Simulation summary

CdSe/In₀.₁₈₇₅Ga₀.₈₁₂₅As₀.₂₅Sb₀.₇₅ heterojunction (substrate: CdSe(110)); HSE06 + spin-orbit coupling (remark: this method failed a lab check: barrier for electrons); electron barrier from the first layer into the second: 0.272 eV
silicon boron lithium oxide glass (B/(Si+B+Li) = 0.4, Li/(Si+B+Li) = 0.06); r2SCAN+rVV10 (remark: a learned potential made the glass); density: 2.177 g/cm³; Young's modulus: 47.564 GPa; mean coordination of the cations: 3.622; mean bond length: 1.558 Å; formation energy: -2.792 eV/atom
columbite-type zinc metavanadate; r²SCAN; shear modulus: 61 GPa; Young's modulus: 163 GPa
InAsP (P fraction 0.5625)/InAlAs (In fraction 0.6875) heterojunction (substrate: InAs₀.₄₃₇₅P₀.₅₆₂₅(001)); HSE06 + spin-orbit coupling; electron barrier from the first layer into the second: 0.157 eV; hole barrier from the first layer into the second: -0.081 eV; calculated first layer's gap: 0.876 eV; calculated second layer's gap: 0.951 eV
AgZn on In2AsP(001); r2SCAN with HSE06 band edges (remark: this method failed its lab check); electron barrier: 0.00 eV; hole barrier: 0.75 eV
AgCuV₁₀ (C2/m, no. 12); GGA-PBEsol (remark: doubtful: the cell and its end members may not have kept one structure); energy of mixing from V5Ag and V5Cu in the Cmmm structure: 8.196 meV/atom
ScNiSi (Pnma), temperature: 300; self-consistent phonons (a learned potential corrected by r2SCAN, on DFT's structure as the potential relaxed it when warm); lowest static frequency in the superlattice at 300 K by SCPH in a potential corrected to r2SCAN: 79 cm⁻¹; static frequency of the softest mode that doubles the cell at 300 K by SCPH in a potential corrected to r2SCAN: 79 cm⁻¹; static frequency of the lowest optical mode at Γ at 300 K by SCPH in a potential corrected to r2SCAN: 98 cm⁻¹; anharmonicity σ, with zero-point motion, at 300 K by SCPH in a potential corrected to r2SCAN: 0.19; volume at 300 K by SCPH in a potential corrected to r2SCAN: 14.88 Å³ per atom; vibrational free energy at 300 K by SCPH in a potential corrected to r2SCAN: 6.4 meV per atom; vs measured: volume 14.81 Å³/atom (diffraction)
AlPtRuMn (F-43m, no. 216); r²SCAN; states at the Fermi level: 0.33 per eV per atom
Al₂K₃As₃ (P2₁/m, no. 11), native aluminum interstitial (Alᵢ); r2SCAN+rVV10 with HSE06 band edges; transition level above valence band (+3/+2): 0.19 eV; transition level below conduction band (+3/+2): 1.90 eV; transition level above valence band (+2/+1): 0.52 eV; transition level below conduction band (+2/+1): 1.57 eV; transition level above valence band (+1/0): 1.22 eV; transition level below conduction band (+1/0): 0.86 eV
FeReGe (P6₃/mmc, no. 194), at the lattice parameters of MnFeGe; r²SCAN; magnetic moment: 0.98 μB per atom
WInO₄ (Cmmm, no. 65); HSE (remark: without scattering by spins); lattice thermal conductivity along a at 300 K by the Boltzmann equation in HSE06: 20.06 W/(m K); lattice thermal conductivity along b at 300 K by the Boltzmann equation in HSE06: 14.77 W/(m K); lattice thermal conductivity along c at 300 K by the Boltzmann equation in HSE06: 36.11 W/(m K); mean lattice thermal conductivity with one isotope of each element at 300 K by the Boltzmann equation in HSE06: 23.76 W/(m K); lattice thermal conductivity in its best direction at 300 K by the Boltzmann equation in HSE06: 36.11 W/(m K)
nickel stannate (R-3, no. 148), -2.25% strain along the [11-20] axis, no transverse cell relaxation; GGA-PBEsol; lowest optical phonon at the zone centre (negative if imaginary): 141.1 cm⁻¹
Zr₃PtSr₄O₁₂ (P-1, no. 2); r2SCAN shifted to the HSE06 gap; onset of direct absorption at 1 per μm: 4.04 eV; calculated onset above band gap: 0.62 eV; onset of direct absorption at 10 per μm: 5.10 eV; direct absorption at 589 nm: 0.00 per μm; efficiency of an ideal solar cell 0.5 μm thick by direct absorption: 0.1 %
Ni2AgAl3 (P3m1), (11-20) surface, 8.3 Å film; DFT-LDA (remark: doubtful: it includes the strain energy of another functional's geometry); surface energy: 1.60 J/m²
AgTmTe₂ (P-3m1, no. 164); r2SCAN+rVV10; vibrational free energy (50 K): 15 meV/atom; vibrational free energy (100 K): 6 meV/atom; vibrational free energy (200 K): -26 meV/atom; vibrational free energy (298 K): -71 meV/atom; vibrational free energy (600 K): -252 meV/atom; vibrational free energy (1000 K): -553 meV/atom
AlZn₃Pd₄ (I4/mmm, no. 139); GGA-PBEsol; formation energy: -0.66 eV per atom